Calculations on InSb2S4Cl in C2/m with hybrid DFT (HSE06) yield an E_form of -0.51 eV atom⁻¹.

With DFT-PBEsol, we obtain for KBaTi2O6 in No. 225 an E_form of -2.78 eV atom⁻¹.

Calculations on Sc5Ga2Bi2 in No. 64 with DFT (r2SCAN) yield an E_form of -0.77 eV atom⁻¹.

Calculations on HfFeIrAl in F-43m with DFT (r2SCAN) yield an E_form of -0.71 eV atom⁻¹.

Calculations on Y2SnTe4 in C2/m with DFT-PBEsol yield an E_form of -1.05 eV atom⁻¹.

With r2SCAN+rVV10, we obtain for Tl3BiPu2Te6 in No. 12 an E_form of -0.81 eV atom⁻¹.

Calculations on Mg6Pd5Sn in No. 71 with r2SCAN+D3(BJ)-ATM yield an E_form of -0.62 eV atom⁻¹.

With DFT (r2SCAN), we obtain for LiCu3Ru2O6 in No. 12 an E_form of -1.06 eV atom⁻¹.

Calculations on Mg4Sc4ZnAg in No. 65 with BEEF-vdW yield an E_form of -0.12 eV atom⁻¹.

Calculations on ZnCdAs2O7 in No. 9 with MACE-MPA-0 (machine-learned potential) yield an E_form of -1.42 eV atom⁻¹.

Calculations on CaIr4As12 in No. 204 with DFT (r2SCAN) yield an E_form of -0.52 eV atom⁻¹.

With DFT (r2SCAN), we obtain for RhAuGa4 in No. 74 an E_form of -0.37 eV atom⁻¹.

With DFT (r2SCAN), we obtain for Sc2MoGe2 in No. 127 an E_form of -0.67 eV atom⁻¹.

With r2SCAN+U, we obtain for Li3Tl2NiO6 in No. 12 an E_form of -1.34 eV atom⁻¹.

Calculations on Tl2GaTiBr6 in No. 2 with r2SCAN+U+rVV10 yield an E_form of -1.04 eV atom⁻¹.

With r2SCAN+rVV10, we obtain for La6Ge2PTe3 in No. 12 an E_form of -1.64 eV atom⁻¹.

Calculations on SiBiTe3 in P21/m with DFT (LDA) (remark: doubtful: it includes the strain energy of another functional's geometry) yield an E_form of -0.04 eV atom⁻¹.

With r2SCAN+rVV10, we obtain for MgAlON in No. 160 an E_form of -2.25 eV atom⁻¹.

With DFT (r2SCAN), we obtain for LiSbP4O12 in No. 15 an E_form of -2.21 eV atom⁻¹.

Calculations on HfRhPdCu in Pmmm with DFT (r2SCAN) yield an E_form of -0.73 eV atom⁻¹.

Calculations on chalcopyrite magnesium silicon arsenide with DFT (r2SCAN) yield an E_form of -0.42 eV atom⁻¹.

Calculations on Mg2NiIn8 in No. 123 with DFT (r2SCAN) yield an E_form of -0.08 eV atom⁻¹.

With DFT (r2SCAN), we obtain for Mg4SnSb in No. 123 an E_form of -0.24 eV atom⁻¹.

With r2SCAN+U, we obtain for Sr5Ca3MnFe7O24 in No. 8 an E_form of -2.26 eV atom⁻¹.

Calculations on SrCa2In2As4 in No. 12 with WC (remark: doubtful: it includes the strain energy of another functional's geometry) yield an E_form of -0.84 eV atom⁻¹.

With hybrid DFT (HSE06), we obtain for VHfS4 in No. 82 (remark: doubtful: it includes the strain energy of another functional's geometry) an E_form of -1.06 eV atom⁻¹.

Calculations on Rb2Ti2Se5 in C2/c with r2SCAN+rVV10 yield an E_form of -1.38 eV atom⁻¹.

With DFT (r2SCAN), we obtain for Sr6Pd5 in Immm an E_form of -0.51 eV atom⁻¹.

With AM05, we obtain for C15 TaCr2 (remark: doubtful: it includes the strain energy of another functional's geometry) an E_form of -0.12 eV atom⁻¹. When it is measured, the formation enthalpy is -26.99 kJ/mol (298 K, heat capacity combined with earlier thermochemical measurements).

Calculations on In5GaAs2Bi4 in C2 with PET-OMAD-S (machine-learned potential) yield an E_form of -0.01 eV atom⁻¹.

Calculations on InRuAs in No. 189 with MACE-MPA-0 (machine-learned potential) yield an E_form of 0.11 eV atom⁻¹.

With DFT (r2SCAN), we obtain for Cu2CdSnSe3S in No. 8 an E_form of -0.47 eV atom⁻¹.